First-principles data

chalcopyrite-type CuPN$_{2}$ by hybrid DFT (HSE06) -> theoretical bandgap 3.29 eV
NaSn30MoSe32 (space group Cm) by r²SCAN+rVV10 -> shear modulus 18 GPa, Young's modulus 45 GPa
BaNb(PO$_{4}$)$_{2}$ (space group C2/m) by DFT (r2SCAN) -> B/G 1.89, longitudinal speed of sound 5.24 km/s, shear wave velocity 2.92 km/s, average sound speed v$_{avg}$ 3.25 km/s, Debye temperature (Θ$_{D}$) 396 K, κ$_{min}$ 1.0 W/mK
MgPd$_{2}$Zn$_{2}$ (space group C2/m) by DFT (r2SCAN) -> stiffness matrix element C$_{11}$ 197 GPa, stiffness matrix element C$_{12}$ 86.9 GPa, stiffness matrix element C$_{13}$ 63.9 GPa, stiffness matrix element C$_{22}$ 189 GPa, stiffness matrix element C$_{23}$ 62.7 GPa, stiffness matrix element C$_{33}$ 207 GPa
BaCrF$_{6}$ (space group R$\bar{3}$m) by DFT (r2SCAN) -> volume 13.9 Å^3/atom [experiment: volume 13.83 Å³/atom (diffraction)]
CsMnRuCl$_{6}$ (space group P312) by r²SCAN+U+rVV10 -> theoretical E$_{g}$^dir 0.57 eV
Ti$_{5}$MoGa$_{2}$ (space group P$\bar{4}$m2) by DFT (r2SCAN) -> absorption cross section per unit volume of a small sphere in water from 400 to 700 nm 14 μm²/μm³, absorption cross section per unit volume of a small sphere in water from 700 to 1350 nm 4.4 μm²/μm³
Sm$_{2}$ZrCo$_{2}$Si$_{3}$ (space group Cmcm) by DFT-PBEsol (remark: 4f moments left out) -> maximum atomic magnetic moment μ$_{max}$ 0.28 μ_B, net magnetization 0.08 T, absolute spin polarisation at the Fermi level 6 %, ferromagnetic stabilization energy relative to the lowest competing magnetic order 4 meV per magnetic atom